Simulation summary

r²SCAN run on KNbTeO6 (P4_1, #76) finished: shear modulus = 83 GPa, Young's modulus = 199 GPa; vs observed: KNbTeO6 (phase not stated): shear modulus 80.6 GPa (ceramic, 298 K), Young's modulus 196 GPa (ceramic, 298 K)
r²SCAN run on CuSeO4 (C222_1, #20) finished: magnetic moment = 0.17 μB per atom
HSE run on Li6Gd(BO3)3 (P2_1/c, #14) finished: calculated least direct gap = 6.45 eV
rMS-RPBEl run on Sr2AgAs (R-3m, #166) finished: formation energy = -0.69 eV per atom
r²SCAN run on CaPtF5 (C2/c, #15) finished: mean Bader basin volume (Ca) = 12.2 Å³, mean Bader basin volume (Pt) = 15.2 Å³, mean Bader basin volume (F) = 16.1 Å³
r2SCAN+rVV10 with HSE06 band edges run on Sr2MgBiSb (Cmc21), O on Bi's site, in the growth that favours it most finished: formation energy with Fermi level at valence band top (charge +1) = 1.61 eV, formation energy with Fermi level at valence band top (charge 0) = 2.40 eV, formation energy with Fermi level at valence band top (charge -1) = 3.57 eV, formation energy with Fermi level at valence band top (charge -2) = 4.83 eV, formation energy with Fermi level at valence band top (charge -3) = 6.51 eV
r²SCAN run on VFe6Ge (P4/mmm, #123) finished: interband ε2 (0.5 eV) = 41, interband ε2 (0.75 eV) = 49, interband ε2 (1 eV) = 54, interband ε2 (1.25 eV) = 38, interband ε2 (1.5 eV) = 29, interband ε2 (2 eV) = 25
HSE run on Sc_Ni substitutional defect at the interface between NiSi2(110) and Si(110), 1.59×10¹⁴ per cm² (remark: another sort of site lies lower; a lone dopant may differ; an idealized interface; the same calculation in r2SCAN failed its lab check) finished: electron barrier = 0.27 eV, hole barrier = 0.88 eV
r²SCAN run on GdY2Rh2PdTl3 (Amm2, #38) finished: site moments (Gd) = 7.09 μB, site moments (Rh) = -0.05 μB
r2SCAN with HSE06 band edges run on K3VO3S (P2_1/m, #11), substitutional Ba on the K site, site 2e at 0.26 0.25 0.5, in the growth that favours it most (remark: further charges may be stable) finished: formation energy with Fermi level at valence band top (charge +1) = -2.44 eV, formation energy with Fermi level at valence band top (charge 0) = 0.95 eV
r2SCAN+rVV10 run on BaHgO2 (R-3m, #166) finished: volume = 23.4 Å³ per atom; vs observed: BaHgO2 (P6322): volume 20.59 Å³/atom (diffraction)
r2SCAN+rVV10 run on AgH2Cl4 (P-1, #2) finished: electron density of states mass = 11 m_e, effective density of conduction states at 300 K = 9.1e+20 per cm³, distance to the next conduction band of its spin = 0.00 eV, hole mass = 5.6 m_e, hole density of states mass = 9.5 m_e, effective density of valence states at 300 K = 7.3e+20 per cm³